- stannite Cu$_2$HgSnSe$_4$ [I$\bar{4}$2m, no. 121], Mn$_{\mathrm{Cu}}$ center, substitution level 1/8: r2SCAN meta-GGA lattice parameter a 5.912 angstrom, unit-cell parameter c 11.53 angstrom, average nearest-neighbor distance at the 4-coordinate dopant site 2.537 angstrom, per-atom volume change ΔV/V$_0$ 2.002 %
- monoclinic La$_4$IrTe$_2$Se [P2/m, no. 10]: r2SCAN+rVV10 (remark: metallic, and in good metals electrons carry most of the heat) Pugh's ratio B/G 2.22, speed of longitudinal sound waves 3.72 km/s, shear sound velocity 1.97 km/s, mean sound velocity v$_m$ 2.20 km/s, Debye temperature θ$_D$ 209 K, amorphous limit of the lattice thermal conductivity 0.43 W/m·K
- tetragonal Pd$_5$Cu$_4$Ag [P4/mmm, no. 123]: r2SCAN meta-GGA volume-specific absorption cross-section σ$_{abs}$/V of a small sphere in H₂O (400–700 nm) 20 μm²/μm³, volume-specific absorption cross-section σ$_{abs}$/V of a small sphere in H₂O (700–1350 nm) 5.3 μm²/μm³
- V2Co3Pt3 [Pmmm]: r2SCAN meta-GGA calculated bandgap 0.00 eV
- LaPd2Al8 [C2/m]: r2SCAN meta-GGA reflectance at 450 nm 59 %, reflectance at 550 nm 59 %, reflectance at 633 nm 61 %, reflectance at 650 nm 61 %
- B2 MnPd, (110)-plane biaxial strain: +2%, cell clamped out of plane: HISS (remark: not the ground state) near-Fermi-level density of states (DOS, window half-width ≈ 0.2 eV) 0.335 states/eV per atom, spin polarisation in the vicinity of the Fermi level -16.76 %, maximum local spin moment 4.598 Bohr magnetons, elastic strain energy 7.170 meV per atom, mean in-plane stress σ$_∥$ (positive = tensile) 4.219 GPa; vs observed: unstrained MnPd (CuAuI type, P4/mmm): ordered moment 4.4 μB (for Mn, 298 K, neutron diffraction)
- 1T-MnSe$_2$: rev-vdW-DF2 enthalpy of formation -0.46 eV atom⁻¹; vs observed: MnSe2 (Pa-3): formation enthalpy -180.5 kJ/mol, or -0.6236 eV/atom (single crystal, 298.15 K, recalculated from 630-760 K with estimated heat capacity, emf)
- orthorhombic SrInAlS$_4$ [Cmcm, no. 63]: r2SCAN+rVV10 electric field gradient (EFG) V$_{zz}$ at strontium nuclei 4.29 ×10²¹ V/m², η$_Q$(Sr) 1, abs(C$_Q$) for Sr 31.7 MHz, highest Sr NQR frequency 4.83 MHz, electric field gradient (EFG) V$_{zz}$ at indium nuclei 7.39 ×10²¹ V/m², η$_Q$(In) 0.67
- quaternary Heusler VFeCoAl [F-43m]: r2SCAN + spin-orbit coupling orbital moment of Co for c-axis magnetisation 0.040 Bohr magnetons, Co orbital magnetic moment (spin quantization axis along a) 0.037 Bohr magnetons
- monoclinic NaTiVF$_6$ [C2/c, no. 15]: r2SCAN+U Curie point 7.5 K, molecular-field ordering temperature 18 K, Curie–Weiss temperature -11 K, energy width of the spin-wave spectrum 9.2 meV, spin-wave stiffness 8.1 meV Å², A$_{exch}$ 0.06 pJ/m
- defect chalcopyrite ZnGa$_2$Te$_4$: r2SCAN+rVV10 cell volume per atom 30.1 A^3/atom
- monoclinic Y$_3$ScGa$_2$Se$_6$ [Cm, no. 8], -0.8% biaxial strain parallel to (100): r2SCAN meta-GGA cell volume per atom 24.0 A^3/atom
- garnet Y$_3$Al$_5$O$_{12}$ [Ia$\bar{3}$d, no. 230], diffusion of interstitial indium, charge state +3: r2SCAN meta-GGA ΔE$_m$ for 3D migration 1.31 eV
- monoclinic Ba(N$_3$)$_2$ [P2$_1$/m, no. 11], H$_{\mathrm{i}}$ center, Δμ at the growth limit of lowest defect ΔH$_f$: r2SCAN with HSE06 band edges formation energy ΔE$_f$ with the Fermi level at the center of the bandgap 1.62 eV
- hexagonal Mg$_2$In [P$\bar{6}$2m, no. 189], (10$\bar{1}$0) surface plane: r2SCAN meta-GGA electron work function 3.93 eV
- Pb4HgS5 [R-3m]: GGA-PBEsol wavenumber of the lowest-lying optical phonon at the Brillouin zone centre (negative if imaginary) 32.21 cm^-1
- tetragonal SrPdSn$_3$ [I4mm, no. 107]: GGA-PBEsol cell volume per atom 25.7 A^3/atom; vs observed: volume 25.77 Å³/atom (diffraction)
- tetragonal Ti$_2$W$_2$GeSi [P4mm, no. 99]: OFR2 near-Fermi-level density of states (DOS, window half-width ≈ 0.2 eV) 0.674 states/eV per atom
- monoclinic HgMoO$_4$ [C2/c, no. 15], n-type carriers: HSE06 + spin-orbit coupling S at carrier concentration 1e+18 cm⁻³ and T = 900 K -770 μV K⁻¹, S at carrier concentration 1e+19 cm⁻³ and T = 900 K -572 μV K⁻¹, S at carrier concentration 1e+20 cm⁻³ and T = 900 K -375 μV K⁻¹, S at carrier concentration 1e+21 cm⁻³ and T = 900 K -185 μV K⁻¹
- hexagonal La$_2$NiPdP$_2$ [P$\bar{6}$m2, no. 187]: r2SCAN meta-GGA number of 5d electrons per lanthanum atom in filled states 2.1, centroid of the occupied La 5d PDOS (E$_F$ = 0) -3.03 eV, number of 4f electrons per lanthanum atom in filled states 0.2, centroid of the occupied La 4f PDOS (E$_F$ = 0) -2.15 eV, number of 3d electrons per nickel atom in filled states 8.9, centroid of the occupied Ni 3d PDOS (E$_F$ = 0) -1.89 eV
- orthorhombic MnFeCo$_2$Ni [Fmm2, no. 42], +2.4% biaxial strain parallel to (001): PBEsol+DMFT highest long-lived on-site d-electron moment in the paramagnetic (PM) phase 2.074 Bohr magnetons, max. instantaneous d moment 2.759 Bohr magnetons
- tetragonal Fe$_2$NiPd [I4/mmm, no. 139]: r2SCAN meta-GGA reflectance at 450 nm 57 %, reflectance at 550 nm 61 %, reflectance at 633 nm 63 %, reflectance at 650 nm 63 %
- tetragonal Cu$_6$TiNbS$_8$ [P$\bar{4}$m2, no. 115]: r2SCAN meta-GGA abs(C$_Q$) for Nb 1.81 MHz, highest Nb NQR frequency 0.301 MHz
- orthorhombic NbCuZn [Cmcm, no. 63]: BEEF-vdW cell volume per atom 15.0 A^3/atom